Simulation summary

Compound, Space group, System, lab value, Theory, Remark, Result
KTlSe3, "Cmc21, #36", -, -, r²SCAN+rVV10 shifted to the HSE06 gap, -, refractive index along the a axis at 589 nm 3.97; n_b(589 nm) 2.90; refractive index n in the crystallographic c direction at λ = 589 nm 3.40
film of strontium orthovanadate (01-12) on CdZnTe2(100) [zincblende (110)], -, -, -, r²SCAN+rVV10 with HSE06 band edges, -, valence-band offset (film minus the substrate) -2.76 eV; conduction-band offset (film minus the substrate) 0.947 eV
Ti2Rh3Zn2, "C2/m, #12", -, -, r²SCAN, -, Ti 3d PDOS at E_F (states/eV/Ti atom) 0.52; Rh 4d PDOS at E_F (states/eV/Rh atom) 0.25; Zn 3d PDOS at E_F (states/eV/Zn atom) 0.008
V5Si, "Cmmm, #65", -, -, r²SCAN, -, V 3d electron count per atom (filled states) 4.0; barycentre of the filled part of the V 3d band referenced to the Fermi energy -1.48 eV; Si 3p electron count per atom (filled states) 3.2; barycentre of the filled part of the Si 3p band referenced to the Fermi energy -3.70 eV
α-aluminium oxide, "R-3c, #167", -, "bulk modulus = 253 GPa (corundum, isothermal, ruby, powder XRD)", r²SCAN, -, B_0 256 GPa
zinc silicon nitride (ZnSiN2), "P3m1, #156", -, -, HSE, -, mean atomic volume 9.1 Å³ per atom
TiTa3V8B8C4, "Cmmm, #65", -, -, GGA-PBEsol, -, mean atomic volume 9.6 Å³ per atom
aluminium niobate (AlNbO4), "Pbcn, #60", holes, -, r²SCAN+SOC, -, "S (600 K, doping 1e+18 cm⁻³) 741 uV/K; S (600 K, doping 1e+19 cm⁻³) 543 uV/K; S (600 K, doping 1e+20 cm⁻³) 348 uV/K; S (600 K, doping 1e+21 cm⁻³) 172 uV/K"
RhHf2N2, I4/mmm, -, -, r²SCAN, -, unscreened free-electron (Drude) plasma energy 5.29 eV; minimum unscreened plasma energy over polarizations 2.26 eV; lowest volume plasmon energy E_p 14.95 eV; solar absorptance at zero transmittance 51 %; T_lum (film thickness 10 nm) 57 %; energy width ΔE of the hyperbolic window 0.98 eV
PtCrRhO6, "P-31c, #163", -, -, HSE, -, calculated E_g (one spin channel) 2.57 eV
Sn3Se4 (100), "Cmmm, #65", -, -, r²SCAN+rVV10, -, E_vac − E_F 4.44 eV
CdSiAsP, "Cc, #9", -, -, r²SCAN, -, average Bader charge of Cd 0.62 e; average Bader charge of Si 1.75 e; average Bader charge of As -1.01 e; average Bader charge of P -1.37 e
SrCaAuSb, "F-43m, #216", -0.75% axial strain in the [100] direction, -, PET-OMAD-S (machine-learned potential), -, lowest zone-center optical phonon frequency (negative if imaginary) 42.56 cm^-1
LaCuSe2, "P21/c, #14", -, -, r²SCAN+rVV10, -, V_zz at the La nucleus 8.13 ×10²¹ V/m²; η_Q(La) 0.97; modulus of the lanthanum nuclear quadrupole coupling e²Qq/h 40.5 MHz; highest La NQR frequency 7.81 MHz; V_zz at the Cu nucleus 1.20 ×10²¹ V/m²; η_Q(Cu) 0.04
Tb3CuSiSe7, "P63, #173", "selenium-site fluorine, 6c site (0.1, 0.58, 0.74)", -, r²SCAN with HSE06 band edges, 4f levels left out, charge-state transition level (+1/−1) referenced to the VBM 1.74 eV; charge-state transition level (+1/−1) under the CBM 0.61 eV
Rb4Mn3SnCl12, "Im-3m, #229", -, -, r²SCAN+U+rVV10, -, average Bader charge of Rb 0.89 e; average Bader charge of Mn 1.46 e; average Bader charge of Sn 1.37 e; average Bader charge of Cl -0.78 e
marcasite-type ruthenium diphosphide, -, "phosphorus-site carbon, growth conditions giving the lowest defect formation energy", -, r²SCAN with HSE06 band edges, further charges may be stable, "formation energy (charge +3, Fermi level at VBM) 3.30 eV; formation energy (charge +2, Fermi level at VBM) 2.75 eV; formation energy (charge +1, Fermi level at VBM) 2.33 eV; formation energy (charge -1, Fermi level at VBM) 3.74 eV"
dimorphite (tetraarsenic trisulfide), -, -, volume = 26.28 Å³/atom (diffraction), r²SCAN+rVV10, -, mean atomic volume 26.1 Å³ per atom
Y2Rh5P2, "P4/mmm, #123", -, -, r²SCAN, -, ρλ along the worst axis 21.9 ×10⁻¹⁶ Ω m²
barium fluorogermanate (BaGeF6), "R-3m, #166", fluorine vacancy defect, -, r²SCAN with HSE06 band edges, -, charge-state transition level (+1/0) referenced to the VBM 5.37 eV; charge-state transition level (+1/0) under the CBM 3.20 eV; charge-state transition level (0/−1) referenced to the VBM 5.69 eV; charge-state transition level (0/−1) under the CBM 2.88 eV
Hf4IrPt3Sn4, "P-43m, #215", -, -, r²SCAN, -, magnetization M 0.00 μB per atom
Rh2ZnAl, Fm-3m, "+2% uniaxial strain along [001], other dimensions held", -, MACE-MPA-0 (machine-learned potential), without LO-TO splitting, highest-frequency Γ mode without LO–TO splitting 269 cm^-1
BaY(BO3)2, R-3, -, -, r²SCAN, -, magnetic Curie temperature 60 K
IrPt3Pb4, "P21/m, #11", -, -, r²SCAN, -, B_0 118 GPa
NbMn2Rh3, "P-6m2, #187", -, -, r²SCAN, -, heat of formation -0.30 eV/atom
Mg3Zn4Te7, "R3m, #160", -, -, PET-OMat-S (machine-learned potential), without LO-TO splitting, highest-frequency Γ mode without LO–TO splitting 280 cm^-1
KGaPaBr6, "P-31c, #163", -, -, r²SCAN+rVV10, -, modulus of the gallium nuclear quadrupole coupling e²Qq/h 1.97 MHz; highest Ga NQR frequency 0.987 MHz; V_zz at the Br nucleus -7.69 ×10²¹ V/m²; η_Q(Br) 0.56; modulus of the bromine nuclear quadrupole coupling e²Qq/h 57.4 MHz; highest Br NQR frequency 30.1 MHz
CaAc2O4, "I4/mmm, #139", -, -, MACE-MPA-0 (machine-learned potential), without LO-TO splitting, highest-frequency Γ mode without LO–TO splitting 632 cm^-1
Ba5Zn, "P4/mmm, #123", -, -, r²SCAN, -, E_coh 2.01 eV/atom; theoretical density 3.77 g/cm³
rutile iridium dioxide, -, -, -, LDA, -, DOS near E_F (about ±0.2 eV) 0.471 states/eV per atom
KCuSn3, "I4mm, #107", -, -, r²SCAN, -, theoretical density 5.80 g/cm³; formation energy with respect to competing phases 24 meV/atom; E_coh 3.02 eV/atom; DOS(E_F) 0.33 per eV per atom
Sc2MoO6 (001), "P42/mnm, #136", 18.5-Å-thick slab, -, SCAN+rVV10, -, surface electron affinity 2.50 eV